Simulation summary

Crystal  Symmetry  Functional  Result  experiment
VMgNaO4  R-3, no. 148  r²SCAN  computed direct band gap 4.10 eV  -
Tl2NiSiSe4  I4/mcm  HSE  computed direct band gap 1.12 eV  -
UON  R-3m  HSE  computed direct band gap 1.85 eV  -
Be4CsP3  P4/mmm, no. 123  HSE  computed direct band gap 1.55 eV  -
boron arsenide  P63mc, no. 186  HSE  computed direct band gap 3.24 eV  BAs (zinc blende, F-43m): smallest direct gap 4.12 eV (300 K, spectroscopic ellipsometry)
CdSb2O6  P-31m, no. 162  HSE  computed direct band gap 3.48 eV  -
Ga2SnGeO2(BO3)2  P21/m  HSE  computed direct band gap 4.22 eV  -
Cu2SrGeSe4  Ama2, no. 40  HSE  computed direct band gap 1.85 eV  -
lithium carbonate  Cmc21, no. 36  HSE  computed direct band gap 7.43 eV  Li2CO3 (C2/c): optical gap 7.5 eV (roughly, between 7.1 and 7.6 eV by the onset's assumed shape, at 295 K, by reflection electron energy loss spectroscopy)
magnesium nitride chloride  P3m1, no. 156  HSE  computed direct band gap 3.01 eV  -
CuCoO2  P63/mmc  HSE  computed direct band gap 3.14 eV  -
stannous oxide  Fm-3, no. 202  HSE  computed direct band gap 3.44 eV  SnO (P4/nmm): smallest direct gap 2.27 eV
lead fluorochloride  P-6m2, no. 187  HSE  computed direct band gap 4.05 eV  PbClF (P4/nmm): optical gap 4.59 eV (single crystal, transmission edge)
boron trioxide  R32, no. 155  HSE  computed direct band gap 7.73 eV; ρ_calc 1.52 g/cm³  B2O3 (amorphous): density 1.85 g/cm³ (annealed glass)
lithium tetrafluoroaluminate  F-43m, no. 216  HSE  computed direct band gap 9.26 eV; ρ_calc 1.35 g/cm³; energy relative to competing phases 61 meV atom⁻¹  -
Sr2SiAs2F2  P-4m2, no. 115  HSE  computed direct band gap 0.91 eV  -